Simulation summary

Calculations on trigonal MoVS$_2$Se$_2$ in No. 156 with PBEsol+SOC yield a magnetic moment per atom of 0.13 Bohr magnetons per atom. Calculations on tetragonal ordered CaSrSi$_{0.5}$Ge$_{0.5}$ in No. 115 with M06 yield a theoretical band gap of 1.72 eV. With DFT-r2SCAN, we obtain for GeSi in P-3m1 (at 600 K) a lattice thermal conductivity along the a axis within a single 100 nm grain of 17 W/(m K), a lattice thermal conductivity along the b axis within a single 100 nm grain of 17 W/(m K) and an intragranular κ$_{lat}$ along the c axis (grain size 100 nm) of 7.9 W/(m K). Calculations on the $\mathrm{Cl_{O}}$ defect in chromatite (CaCrO$_4$) (in the growth regime where the defect forms most readily) with r2SCAN with HSE06 band edges yield a defect formation energy ΔH$_D$,q (q = +1, E$_F$ = E$_V$) of -0.23 eV, a defect formation energy ΔH$_D$,q (q = 0, E$_F$ = E$_V$) of 2.07 eV and a defect formation energy ΔH$_D$,q (q = -1, E$_F$ = E$_V$) of 6.03 eV. Calculations on CsLa(SO4)2 in P-3 with r2SCAN shifted to the HSE06 gap yield an ordinary refractive index at 589 nm of 1.54 and a RI at 589 nm (along c) of 1.56. Calculations on corundum-type Co$_4$Nb$_2$O$_9$ with PBE0 yield a theoretical min. direct gap of 4.21 eV. Calculations on orthorhombic LaAlSe$_2$ in No. 31 with DFT-PBEsol yield an average volume per atom of 23.4 Å³/atom. Calculations on ZrGe on AlN(0001) with DFT-r2SCAN yield a γ$_{int}$ of 2.25 J/m2. With DFT-r2SCAN, we obtain for millerite (NiS) in No. 160 a compression modulus of 77 GPa. Experimentally, it has a bulk modulus of 111 GPa (single crystal, single-crystal X-ray diffraction to 34.7 GPa). With r2SCAN+rVV10 shifted to the HSE06 gap, we obtain for monoclinic C$_{12}$H$_{10}$N$_4$ in No. 14 a direct absorption edge (α = 1 μm⁻¹) of 3.54 eV, a theoretical onset energy in excess of the band gap E$_g$ of 0.13 eV, a direct absorption edge (α = 10 μm⁻¹) of 3.78 eV, a direct absorption coefficient at 589 nm of 0.00 per μm and an ideal solar conversion efficiency of a 0.5 micron thick PV cell without phonon-assisted absorption of 1.0 %. Calculations on Sr2Pd3ZnAs4 in P-4m2 with DFT-r2SCAN yield a Sr 4d contribution to N(E$_F$) in states per eV per Sr atom of 0.15, a Pd 4d contribution to N(E$_F$) in states per eV per Pd atom of 0.26, a Zn 3d contribution to N(E$_F$) in states per eV per Zn atom of 0.009, an As 4s contribution to N(E$_F$) in states per eV per As atom of 0.026 and an As 4p contribution to N(E$_F$) in states per eV per As atom of 0.33. With DFT-r2SCAN, we obtain for rhombohedral Sc$_4$MgPtCu$_2$ in No. 166 an ε$_1$ at 633 nm of -2.5 and an imaginary part of the dielectric function at 633 nm of 13. Calculations on triclinic MgSO$_4$·11H$_2$O in No. 2 with r2SCAN+rVV10 yield a hole effective mass at 6° from the a axis of 33 m_e. Calculations on Ta$_{0.69}$Ti$_{0.21}$Zr$_{0.1}$ metallic glass with DFT-r2SCAN (remark: a learned potential made the glass; some cells are partly ordered; this method failed its lab check) yield a thermal conductivity at 300 K of 5.56 W/(m K), a thermal conductivity (electronic, 300 K) of 5.09 W/(m K) and a phonon thermal conductivity at 300 K of 0.47 W/(m K). With DFT-r2SCAN, we obtain for the (101) surface of TiB in Pnma a surface formation energy of 3.04 J/m2. With DFT-r2SCAN, we obtain for orthorhombic Sc$_3$CBi in No. 63 an absorptive part of the interband relative permittivity at 3 eV of 13 and an absorptive part of the interband relative permittivity at 5 eV of 9.7. Calculations on C16H17IO3 in P-1 with r2SCAN + SOC yield a valence-band spin splitting Δ$_v$ of 0.00 meV, a valence-band spin-splitting coefficient α of 0.00 eV Å, a conduction band spin-splitting energy of 0.00 meV and a linear spin-splitting coefficient of the conduction band of 0.00 eV Å. Calculations on cubic Ba$_2$GaNbO$_6$ in No. 225 with SCAN yield a theoretical band gap of 3.58 eV. Calculations on Ho3Mn3Ga2Si in P-62m with DFT-r2SCAN yield an unsigned quadrupole coupling constant (QCC) of Ga of 11.8 MHz, a highest Ga NQR frequency of 6.51 MHz, a principal EFG component V$_{zz}$ at the Si site of -0.93 ×10²¹ V/m² and a Si-site field-gradient asymmetry parameter of 0.28. Calculations on a randomly substituted solid solution of Sr$_2$V$_{0.5}$Ti$_{0.5}$O$_4$ in No. 139 with r2SCAN+U yield a mixing enthalpy of -1.9 meV atom⁻¹, an alloy interaction parameter of -0.054 eV per shared site, a net spin magnetization of 0.00 Bohr magnetons per atom, a density of 5.08 g/cm3 and a relative volume deviation from Vegard's law of 0.0 %. With MACE-MPA-0 (machine-learned potential), we obtain for trigonal Fe$_3$RhPt$_2$ in No. 156 a compression modulus of 173 GPa. Calculations on the (10-10) surface of Mg3Y3AgZn2 in P-62m (6.5 Å film) with DFT-r2SCAN yield a DOS near E$_F$ (about ±0.2 eV) of 1.047 states/eV per atom. With DFT-r2SCAN, we obtain for orthorhombic Al$_4$Si$_3$O$_{12}$ in No. 62 a lattice thermal conductivity along the a axis at 300 K from the Boltzmann transport equation with r2SCAN of 7.18 W/(m K), a κ$_{lat}$,b (300 K, BTE, r2SCAN) of 5.11 W/(m K), a c-axis κ$_{lat}$ at 300 K from first-principles Boltzmann transport (r²SCAN) of 4.32 W/(m K), a mean free path above which phonons carry half of the heat at 300 K (Boltzmann transport, r²SCAN) of 19.3 nm, a mean κ$_{lat}$ at 300 K with no phonon–isotope scattering (r2SCAN phonon BTE) of 5.64 W/(m K) and a four-phonon scattering rate of heat-carrying phonons normalized to their total rate at 300 K (Boltzmann equation, r2SCAN functional) of 5.1 %. Calculations on hexagonal Bi$_2$Si$_3$O$_9$ in No. 176 with r2SCAN with independent particles and HSE06's gap yield an Abbe coefficient of 41.4, a polarization-dependent absorption edge shift of 0.05 eV, a high-frequency dielectric constant ε$_∞$ in the independent-particle approximation of 3.26, a theoretical maximum solar cell efficiency for a film 500 nm thick of 0.0 % and an α at λ = 589 nm of 0.00 per μm. Calculations on Nb$_2$CuC MAX phase with DFT-r2SCAN yield a Nb–C nearest-neighbor distance of 2.18 angstrom and a Nb–Cu nearest-neighbor distance of 2.75 angstrom. With DFT-r2SCAN, we obtain for tetragonal Ti$_4$MnCo$_5$ in No. 123 an unscreened plasma energy of the conduction electrons of 3.37 eV, a minimum unscreened plasma energy over polarizations of 3.00 eV, a position of the lowest plasmon resonance of 15.75 eV, a solar absorptance α$_s$ (opaque) of 48 %, a visible light transmittance of a 10 nm film of 18 % and a hyperbolic window width of 0.00 eV. Calculations on La3Sc2 in R-3m with DFT-r2SCAN yield an elastic stiffness constant C$_{11}$ of 61.9 GPa, an elastic stiffness constant C$_{12}$ of 14.7 GPa, an elastic stiffness constant C$_{13}$ of 13.2 GPa, an elastic stiffness constant C$_{33}$ of 69.6 GPa, an elastic stiffness constant C$_{44}$ of 20.8 GPa and an elastic stiffness constant C$_{14}$ of -12.1 GPa. With DFT-r2SCAN, we obtain for tetragonal CrCo$_2$InC in No. 123 a principal EFG component V$_{zz}$ at the Cr site of -8.97 ×10²¹ V/m², a Cr-site field-gradient asymmetry parameter of 0.00, an unsigned quadrupole coupling constant (QCC) of Cr of 32.5 MHz, a highest Cr NQR frequency of 16.3 MHz, a principal EFG component V$_{zz}$ at the Co site of 3.40 ×10²¹ V/m² and a Co-site field-gradient asymmetry parameter of 0.19. With DFT-r2SCAN, we obtain for rhombohedral Cd$_6$Ni in No. 148 (remark: without LO-TO splitting) a highest Γ-point phonon frequency of 148 1/cm. With the study of a defect (r2SCAN, against HSE06's band edges), we obtain for the $\mathrm{H_{i}}$ defect in orthorhombic ordered HgTe$_{0.25}$S$_{0.75}$ in No. 31 an E$_f$(defect) at E$_F$ = (E$_V$ + E$_C$)/2 for the most favorable chemical potentials of 0.33 eV. With DFT-HSE06, we obtain for interstitial Sn in chalcopyrite ZnSnN2 in I-42d (remark: further charges may be stable) a donor level (0/+1) above E$_v$ of 1.17 eV and a donor level (0/+1) below E$_c$ of 0.00 eV. Calculations on the (11-20) surface of SrCuAs in P63/mmc (6.3 Å film) with DFT-HSE06 (remark: doubtful: this k-mesh is coarse for a metal) yield a surface electron affinity (EA) of 3.23 eV.